{"compound": "Ruddlesden-Popper strontium orthostannate", "space_group": "I4/mmm", "measured": "bulk modulus = 122 GPa (powder, synchrotron XRD in a diamond anvil cell)", "method": "DFT (r2SCAN)", "bulk modulus [GPa]": 126}
{"compound": "CoAu3Al4", "space_group": "P-3m1", "method": "PET-OMat-S (machine-learned potential)", "bulk modulus [GPa]": 106}
{"compound": "silicon (100)–Lu₃Si₅ interface, with Au segregated at the interface", "method": "DFT (r2SCAN)", "interface energy [J/m²]": 0.55}
{"compound": "trigonal Bi₄GeTe₇", "space_group": "P-3m1", "system": "Bi vacancy, Wyckoff position 2d (1/3, 2/3, 0.15)", "method": "r2SCAN+rVV10 with HSE06 band edges", "transition level above valence band (+1/-3) [eV]": 0.19, "transition level below conduction band (+1/-3) [eV]": 0.77}
{"compound": "monoclinic Ga₂SY₄", "space_group": "C2/m", "method": "DFT (r2SCAN)", "remark": "metallic, and in good metals electrons carry most of the heat", "bulk over shear modulus": 1.61, "longitudinal sound speed [km/s]": 4.97, "transverse sound speed [km/s]": 2.90, "mean sound speed [km/s]": 3.21, "Debye temperature [K]": 329, "minimum lattice thermal conductivity [W/(m K)]": 0.71}
{"compound": "MgPdPt2O6", "space_group": "Cmmm", "system": "O vacancy, site 8p at 0.21 0.37 0", "method": "r2SCAN with HSE06 band edges", "remark": "further charges may be stable", "emission width at 300 K (hole capture at charge -1) [eV]": 0.26}
{"compound": "orthorhombic ZnSiO₃ (zinc metasilicate)", "space_group": "Amm2", "measured": "ZnSiO3 (amorphous): refractive index = 1.65 (at 589 nm)", "method": "DFT (PBEsol)", "lowest optical phonon at the zone centre (negative if imaginary) [cm⁻¹]": 74.81, "mean electronic relative permittivity": 2.903, "long-wavelength refractive index (mean over directions)": 1.704}
{"compound": "tetragonal CoFeSb₂Ti₂", "space_group": "P-4m2", "method": "DFT (r2SCAN)", "volume [Å³/atom]": 17.2}